Task: estimate the PET-MAD-S 1.6 (machine-learned potential) result for Y2In2S in R-3m (remark: without LO-TO splitting).
Answer: highest-frequency Γ mode without LO–TO splitting 316 1/cm

Q: What does DFT-r2SCAN give for ordered Ca2Sb0.5As0.5 in P4/mmm, No. 123?
A: The density of states N(E) averaged over approximately EF ± 0.2 eV is 0.425 states/eV per atom, the Drude plasma energy ħω_p averaged over directions is 3.082 eV, the bare in-plane plasma frequency ωp,ab is 3.041 eV, the bare c-axis plasma frequency ωp,c is 3.164 eV, the orientationally averaged ρλ figure of merit is 27.12 10⁻¹⁶ Ω m² and the ab-plane ρ × λ is 27.56 10⁻¹⁶ Ω m².

Task: estimate the DFT-r2SCAN result for EuMgPb2 in P4/mmm, No. 123.
Answer: bare Drude plasma energy 4.66 eV, smallest principal Drude plasma energy ħω_p 4.61 eV, first (lowest) plasmon energy 12.03 eV, plasmonic figure of merit −ε′/ε″ at 633 nm 1.1, solar absorptivity of the opaque material 27 % and visible light transmittance of a 10 nm film 32 %

Q: What does DFT-HSE06 give for Pt in place of Ti at the interface of C49-TiSi2(010) on Si(001) (1.69×10¹⁴ per cm²) (remark: another sort of site lies lower; an idealized interface; the same calculation in r2SCAN failed its lab check)?
A: The ΦBn is 0.72 eV and the SBH for holes is 0.43 eV.

Q: What does DFT-r2SCAN give for Ag2AuF in R3m, No. 160?
A: The 4d orbital population per Ag atom (occupied states) is 9.9, the occupied Ag 4d band center relative to the Fermi level is -3.98 eV, the 5d orbital population per Au atom (occupied states) is 9.8, the occupied Au 5d band center relative to the Fermi level is -4.19 eV, the 2p orbital population per F atom (occupied states) is 5.7 and the occupied F 2p band center relative to the Fermi level is -5.09 eV.

Q: What does r2SCAN+SOC give for orthorhombic antiperovskite Ca3SiO in Pnma, No. 62 (remark: The undoped crystal's own electrons and holes change the coefficient by 10 μV/K or more up to 10¹⁸ per cm³ at 600 K and up to 10¹⁹ at 900 K, and the second set's often at heavier doping and lower temperature too. Those values hang on the gap, and on giving electrons and holes the same relaxation time. r2SCAN usually makes a gap too narrow. HSE06 gives these bands a gap of 0.62 eV)?
A: The undoped a-axis Seebeck coefficient at 300 K is -47 μV/K, the undoped a-axis Seebeck coefficient at 600 K is 25 μV/K and the undoped a-axis Seebeck coefficient at 900 K is 42 μV/K.

Q: What does DFT-r2SCAN give for CdZnSi2As4 in I-4 (-1% biaxial strain in the (100) plane)?
A: The lowest optical phonon frequency at Γ (imaginary shown as negative) is 62.35 1/cm.

Q: What does DFT-PBEsol give for Al2B3N5 in Imm2, No. 44 (9 GPa)?
A: The lowest optical phonon frequency at Γ (imaginary shown as negative) is 244.2 1/cm, the average κL at 300 K is 129.7 W/mK and the lattice thermal conductivity (κxx + κyy + κzz)/3 at 300 K with one isotope per element is 134.9 W/mK.

Task: estimate the DFT-r2SCAN result for Cu2HgSiSe4 in I-42m.
Answer: per-axis rms displacement of Cu atoms from equilibrium at 0 K 0.055 Å, per-axis rms displacement of Hg atoms from equilibrium at 0 K 0.044 Å, per-axis rms displacement of Si atoms from equilibrium at 0 K 0.049 Å and per-axis rms displacement of Se atoms from equilibrium at 0 K 0.043 Å

Q: What does DFT-r2SCAN give for a (101)-oriented surface of La2NiAl4Ge2 in I4/mmm, No. 139 (terminated by Al over Ge)?
A: The surface energy σ is 1.13 J/m2.

Task: estimate the DFT-r2SCAN result for Ba3Pd4Ag2 in C2/m, No. 12.
Answer: bulk resistivity times mean free path along the axis where the product is largest 39.4 ×10⁻¹⁶ Ω m²

Q: What does DFT-r2SCAN give for Sc2Re3Al in P63/mmc?
A: The average volume of scandium atoms by Bader partitioning is 10.9 Å³, the average volume of rhenium atoms by Bader partitioning is 24.2 Å³ and the average volume of aluminum atoms by Bader partitioning is 7.8 Å³.

Task: estimate the r2SCAN+U+rVV10 result for Cs3InV2Cl9 in C2/m, No. 12.
Answer: convex hull distance ΔE_hull 108 meV per atom and volumetric mass density 3.65 g/cc

Q: What does DFT-r2SCAN give for ReTeS in F-43m (at 600 K)?
A: The third-order anharmonic force in classically sampled thermal configurations as a percent of the harmonic force is 18, the percent of heat-carrying phonon scattering due to four-phonon processes is 4 and the coherence contribution to lattice thermal conductivity in percent is 1.

Q: What does DFT-HSE06 give for Na2LiCeF8 in P2/m, No. 10?
A: The theoretical electronic band gap is 4.33 eV.

Q: What does DFT-PBE give for perovskite BaZrS3 in Pnma?
A: The lattice constant a is 7.166 Å, the cell length b is 10.036 Å and the unit-cell edge length c is 7.034 Å.
Experimentally, BaZrS3 (Pnma) has a = 7.056, b = 9.962, c = 6.996 Å (distorted perovskite (GdFeO3 type), single crystal, 100 K, Pnma setting, single-crystal X-ray diffraction, on the paper's own axes).

Task: estimate the r2SCAN+rVV10 result for C28H30O2S2 in P-1, No. 2.
Answer: conduction-band effective mass 4° off the bc-plane normal 0.82 mₑ and conduction-band effective mass at 3° to the b direction 2.4 mₑ

Q: What does DFT-PBEsol give for AlHBr in Immm, No. 71 (at the lattice parameters of TlHBr)?
A: The lowest optical phonon frequency at Γ (imaginary shown as negative) is -160.4 1/cm, the ⟨ε∞⟩ is 4.737 and the isotropically averaged refractive index n(λ → ∞) is 2.176.

Task: estimate the DFT-r2SCAN result for Sc2Hf3Co2 in C2/m, No. 12.
Answer: maximum local spin magnetic moment μ_spin within a sphere 0.97 μ_B

Q: What does r2SCAN+U+rVV10 give for Rb3FeBr5 in Ibam?
A: The magnetic moment per atom is 0.00 Bohr magnetons per atom.

Task: estimate the DFT-r2SCAN result for CrCmOS2 in C2/m, No. 12.
Answer: 2p orbital population per O atom (occupied states) 4.8, mean energy of the filled oxygen 2p states measured from the valence band edge -4.22 eV, 3p orbital population per S atom (occupied states) 4.6 and mean energy of the filled sulfur 3p states measured from the valence band edge -3.16 eV

Task: estimate the DFT-r2SCAN result for Zr3RuCu2 in P4/mmm, No. 123.
Answer: shortest Zr–Cu distance 2.79 Å and shortest Zr–Ru distance 2.82 Å

Task: estimate the DFT-r2SCAN result for Ba3Ag2Zn in P4/mmm.
Answer: reflectance at a wavelength of 450 nm 55 %, reflectance at a wavelength of 550 nm 37 %, reflectance at a wavelength of 633 nm 31 % and reflectance at a wavelength of 650 nm 34 %

Task: estimate the r2SCAN+rVV10 result for Bi2S3 in C2/m (remark: elastically unstable).
Answer: 11 component of the elastic stiffness tensor in Voigt notation 30.5 GPa, 12 component of the elastic stiffness tensor in Voigt notation 11.8 GPa, 13 component of the elastic stiffness tensor in Voigt notation 14.9 GPa, 22 component of the elastic stiffness tensor in Voigt notation 88.8 GPa, 23 component of the elastic stiffness tensor in Voigt notation 16.9 GPa and 33 component of the elastic stiffness tensor in Voigt notation 30.1 GPa